DFT results

Formula  Space group  Case  Functional  Remark  Result  experiment
CH7N7O4  Pc  -  r2SCAN+D3(BJ)  -  a-axis lattice constant 3.390 Å; b-axis lattice constant 7.283 Å; cell parameter along the c axis 13.79 Å; mass density 1.772 g/cm³; mean NN distance 1.116 Å; conventional unit cell angle β 94.55 deg  a = 3.599 Å (single crystal, 293 K, single-crystal X-ray diffraction, on the paper's own axes)
CuAs2O6  P-1  -1.6% uniaxial deformation along [010]  HSE06+D3  -  a-axis lattice constant 4.699 Å; b-axis lattice constant 5.023 Å; cell parameter along the c axis 5.457 Å; mass density 4.069 g/cm³; mean NN distance 1.731 Å; minimum first-shell distance around Cu 1.890 Å  -
Ni6ZrGe6  P-31m  point defect Ga_Ge (site 2 of 3), 1 out of 18  DFT (r2SCAN)  -  a-axis lattice constant 5.071 Å; cell parameter along the c axis 7.756 Å; average nearest-neighbor distance at the 6-coordinate dopant site 2.460 Å; ΔV/V (per-atom volumes) 0.052 %  -
high-pressure hexagonal Li2CO3  -  -  hybrid DFT (HSE06)  -  a-axis lattice constant 4.592 Å; cell parameter along the c axis 5.316 Å; mass density 2.528 g/cm³; mean NN distance 1.569 Å  Li2CO3 (monoclinic, C2/c): density = 2.11 g/cm³
thiospinel Rh2CuS4  -  -  DFT (LDA)  -  a-axis lattice constant 9.639 Å  a = 9.72 Å (spinel)
Au5Re  Amm2  -  DFT (r2SCAN)  -  a-axis lattice constant 4.845 Å; b-axis lattice constant 8.570 Å; cell parameter along the c axis 4.949 Å; mass density 18.93 g/cm³; mean NN distance 2.806 Å; average distance between Re and its 12 nearest neighbours 2.878 Å  -
beta-YF3-type YbF3  -  -  DFT (PBEsol)  doubtful  a-axis lattice constant 6.070 Å; b-axis lattice constant 6.759 Å; cell parameter along the c axis 4.622 Å  a = 6.218, b = 6.785, c = 4.431 Å (diffraction, on the paper's own axes)
Sn2HgZnCu4Se4Te4  Amm2  -  DFT (r2SCAN)  -  a-axis lattice constant 8.509 Å; b-axis lattice constant 8.443 Å; cell parameter along the c axis 11.87 Å; mass density 6.167 g/cm³; mean NN distance 2.515 Å  -